Task: estimate the r2SCAN meta-GGA result for monoclinic PbBeSi2O6 (C2/c, no. 15).
Answer: average volume per atom 12.5 Å³ per atom

Q: What does r2SCAN meta-GGA give for a single Si ↔ Ti site swap in orthorhombic titanium silicide (Ti5Si4) (Pnma, no. 62) (charge: 0)?
A: The energy cost of swapping two nearby atoms is 4.09 eV.

Task: estimate the r2SCAN+rVV10 result for hexagonal ditungsten nitride (P6_3/mmc, no. 194).
Answer: r2SCAN BTE mean free path Λ50 at 50% thermal conductivity accumulation at room temperature 143.5 nm and relative weight of four-phonon processes in the scattering of heat-conducting phonons at room temperature (r2SCAN Boltzmann transport) 8.1 %

Q: What does r2SCAN meta-GGA give for Y2IrCu (Fm-3m)?
A: The DOS at EF with SOC is 0.55 per eV per atom and the cohesive energy per atom with spin-orbit coupling (SOC) is 5.21 eV/atom.

Q: What does r2SCAN meta-GGA give for orthorhombic zirconium lead silicide (Zr2PbSi3) (Pmmn, no. 59)?
A: The computed band gap is 0.00 eV.

Task: estimate the r2SCAN+rVV10 result for tetragonal cesium lead tin iodide (Cs2PbSnI6) (P4/mmm, no. 123).
Answer: main component Vzz of the EFG tensor at Sn -0.54 ×10²¹ V/m² and asymmetry parameter of the electric field gradient at Sn 0.00

Task: estimate the DFT (PBEsol) result for trigonal SnGeSi4 (P3m1, no. 156).
Answer: average volume per atom 22.6 Å³ per atom

Q: What does r2SCAN+U give for Mo2(PO4)3 (P-1)?
A: The second-order elastic constant C44 is 57.5 GPa, the second-order elastic constant C55 is 54.0 GPa, the second-order elastic constant C66 is 52.1 GPa, the second-order elastic constant C14 is -5.0 GPa, the second-order elastic constant C15 is -4.2 GPa and the second-order elastic constant C16 is -0.1 GPa.

Q: What does r2SCAN meta-GGA give for monoclinic V2OH2F2 (C2/c, no. 15)?
A: The maximum local spin moment is 1.562 μ_B.

Task: estimate the r2SCAN+rVV10 result for CsTlAg2I4 (I222).
Answer: conduction-band effective mass along c 1.5 m_e, electron effective mass along a 2.1 m_e and electron mass parallel to the b-axis 2.1 m_e

Q: What does HISS give for CrNi (P4/mmm)?
A: The computed band gap is 0.00 eV.

Q: What does r2SCAN with spin–orbit coupling give for monoclinic magnesium cadmium oxide (MgCd2O3) (Cc, no. 9) (remark: The undoped crystal's own electrons and holes change the coefficient by 10 μV/K or more up to 10¹⁸ per cm³ at 900 K, and the second set's often at heavier doping and lower temperature too. Those values hang on the gap, and on giving electrons and holes the same relaxation time. r2SCAN usually makes a gap too narrow. HSE06 gives these bands a gap of 2.01 eV)?
A: The intrinsic Seebeck coefficient at 600 K is -751 uV/K and the intrinsic Seebeck coefficient at 900 K is -501 uV/K.

Q: What does r2SCAN with HSE06 band edges give for the point defect V_Zr in rhombohedral bismuth zinc zirconium oxide (Bi2ZnZrO6) (R3, no. 146) (remark: further charges may be stable)?
A: The trap level Et − Ev (+/0) is 1.04 eV, the donor ionization energy (+/0) is 3.22 eV, the trap level Et − Ev (0/4−) is 1.28 eV and the trap depth Ec − Et (0/4−) is 2.98 eV.

Q: What does r2SCAN meta-GGA give for orthorhombic holmium zinc sulfide (Ho2ZnS4) (Pnma, no. 62) (300 K)?
A: The a-axis lattice thermal conductivity of a single 100 nm grain is 1.6 W/(m·K), the lattice thermal conductivity κL of an individual 100 nm crystallite along the b axis is 2.4 W/(m·K) and the lattice thermal conductivity along the c axis within a single 100 nm grain is 2.0 W/(m·K).

Task: estimate the r2SCAN meta-GGA result for monoclinic Si3Ge5 (Cm, no. 8).
Answer: average volume per atom 21.6 Å³ per atom

Q: What does r2SCAN meta-GGA give for orthorhombic lithium barium silicide (Li2BaSi) (Pmmn, no. 59)?
A: The average volume per atom is 24.8 Å³ per atom.
Experimentally, it has a volume of 25.00 Å³/atom (diffraction).